Q: What unit cell volume has been measured for Cs3Bi2Br3I6 (P-3m1, Z = 1, synchrotron powder XRD)?
A: 604.9 Å³.

Task: give the experimental result for Ho2Sn2O7 (pyrochlore, Fd-3m, 88 atoms per cell).
Answer: unit cell volume 1116 Å³

Q: What unit cell volume has been measured for PdSb2 (Pa-3, 12 atoms per cell)?
A: 269.4 Å³.

Task: give the experimental result for CaGaAu3 (Pa-3, 40 atoms per cell, 273 K, diffraction).
Answer: unit cell volume 750.6 Å³

Task: give the experimental result for HgBa2CuO4 (Hg-1201, P4/mmm, Z = 1, approximate value).
Answer: unit cell volume 144.5 Å³

Q: What unit cell volume has been measured for Ba2P2O7 (Pnma, Z = 4, 296 K, diffraction)?
A: 719.9 Å³.

Q: What unit cell volume has been measured for Sn3Pd (Cmce, 32 atoms per cell, diffraction)?
A: 723.3 Å³.

Task: give the experimental result for Sr2IrO4 (tetragonal layered perovskite, K2NiF4-derived, I41/acd, 56 atoms per cell, 298 K, powder XRD).
Answer: unit cell volume 779.2 Å³

Task: give the experimental result for CrNiAs (P-62m, 9 atoms per cell, 298 K, powder X-ray diffraction).
Answer: unit cell volume 118.4 Å³

Task: give the experimental result for Mo3Ir (Pm-3n, Z = 2, diffraction).
Answer: unit cell volume 122.6 Å³

Task: give the experimental result for GdCo5 (P6/mmm, Z = 1).
Answer: unit cell volume 85.08 Å³

Q: What unit cell volume has been measured for Sn (I41/amd, 4 atoms per cell, 298 K, diffraction)?
A: 108.2 Å³.

Task: give the experimental result for Sc6WO12 (R-3, hexagonal axes, Z = 3).
Answer: unit cell volume 641.3 Å³

Task: give the experimental result for CaB2Rh2 (Fddd, Z = 8, diffraction).
Answer: unit cell volume 571.5 Å³

Q: What unit cell volume has been measured for Ag2O (Pn-3m, Z = 2, diffraction)?
A: 107.9 Å³.

Task: give the experimental result for H7C6NO (P212121, 60 atoms per cell, 293 K, diffraction).
Answer: unit cell volume 555.2 Å³

Q: What unit cell volume has been measured for Tl8Sn2Te6 (tetragonal, I4/mcm, Z = 2, powder, 298 K, X-ray diffraction)?
A: 1023 Å³.

Q: What unit cell volume has been measured for Ce2Zn17 (R-3m, hexagonal axes, Z = 3, diffraction)?
A: 950.8 Å³.

Q: What unit cell volume has been measured for Mn2CoGa (F-43m, Z = 4, polycrystal, powder XRD)?
A: 203 Å³.

Q: What unit cell volume has been measured for MgF2 (rutile, P42/mnm, 6 atoms per cell)?
A: 65.18 Å³.

Task: give the experimental result for C6H6O3N2 (Pbcm, Z = 4, 153 K, diffraction).
Answer: unit cell volume 667.4 Å³

Task: give the experimental result for LaZnAsO (P4/nmm, 8 atoms per cell).
Answer: unit cell volume 152.5 Å³

Task: give the experimental result for InCo3SnS2 (alloy, R-3m, hexagonal axes, Z = 3, 298 K, neutron powder diffraction).
Answer: unit cell volume 329.4 Å³

Task: give the experimental result for Cs4Ga2Se5 (P-1, 22 atoms per cell, diffraction).
Answer: unit cell volume 801.6 Å³